Simulation summary

compound, space group, system, functional, V/N [A^3/atom], lab value
BaGa₂Si₂O₈, "C2/c, #15", -, r2SCAN, 14.8, volume 14.71 Å³/atom (diffraction)
Sc₃Nb₂C₄, "C2/m, #12", -, r2SCAN, 13.6, -
Ni₂SbAsO₈, "Imm2, #44", -, SevenNet-0 (machine-learned potential), 10.5, -
ZrOsP, P-62m, -, r2SCAN+rVV10, 15.2, -
CeNiAl, P-62m, -, r2SCAN, 18.2, -
Mg2SiSn, I4/mmm, -, PET-MAD-S 1.6 (machine-learned potential), 20.1, -
Cu4SiGeS6, P1, -, PBEsol, 17.5, -
InGeSbSe4, R3m, -, optB88-vdW, 26.6, -
Hf₃MnAl₃Ge₂, "P6̄2m, #189", -, r2SCAN, 16.7, -
CrCu₂Pd, "P4/mmm, #123", -, HSE06, 13.8, -
La₂Y₆Mg, "Pnnm, #58", -, r2SCAN, 32.9, -
LaNiCuSi₂, "P4/nmm, #129", -, r2SCAN, 16.5, -
Fe6ZnP4, Amm2, -, r2SCAN, 11.8, -
ScCo₂Sn, "Fm3̄m, #225", biaxially strained by -1.5% in the (001) plane, PET-OMat-S (machine-learned potential), 14.7, unstrained ScCo2Sn (Fm-3m): volume 14.81 Å³/atom (diffraction)
wurtzite InP, P63mc, -1.6% biaxial strain in the (11-20) plane, GFN1-xTB (tight binding), 26.3, unstrained InP (F-43m): volume 25.27 Å³/atom (diffraction)
ordered Zr₀.₅Ti₀.₅N, "I4₁/amd, #141", -, r2SCAN, 10.9, -
TiTa₃, "Immm, #71", pressurized to 8 GPa, r2SCAN, 17.0, -
YSi₃, "Cmcm, #63", pressurized to 2 GPa, r2SCAN, 18.6, -
Ni₂ZrS₄, "Cm, #8", -, r2SCAN, 17.5, -
Hf₆ZnSb₂, "P6̄2m, #189", -, r2SCAN, 21.0, -
NaTl₂AsCl₆, "R3̄, #148", -, r2SCAN+rVV10, 26.5, -
XA-type Fe₂CoSi, -, -, PBEsol, 10.6, -
ordered ZnGeAs₁.₅P₀.₅, "C2, #5", -, MACE-MPA-0 (machine-learned potential), 22.6, -
MAX-phase niobium gallium carbide, -, [0001] axis strained uniaxially by -0.5%, HSE06, 14.3, -
Ba₆Bi₂AsSe, "P2₁/c, #14", -, r2SCAN+rVV10, 43.9, -
TiTaCu2, P2/m, -, BLYP, 15.5, -
Ag₂CuAl₄, "R3m, #160", biaxially strained by -1% in the (0001) plane, HSE06, 15.7, -
Ba2ZnAl, R3m, -, r2SCAN, 41.1, -
tungsten tetraboride (WB₄), "P6₃/mmc, #194", -, r2SCAN, 8.3, -
C₁₄H₁₂BF₂NO₂, "Cc, #9", -, r2SCAN+rVV10, 9.4, -
La₂EuGe₂S₈, "Cc, #9", -, r2SCAN+rVV10, 24.6, -
Cs₃AuSeS, "R3c, #161", -, PBEsol, 40.7, -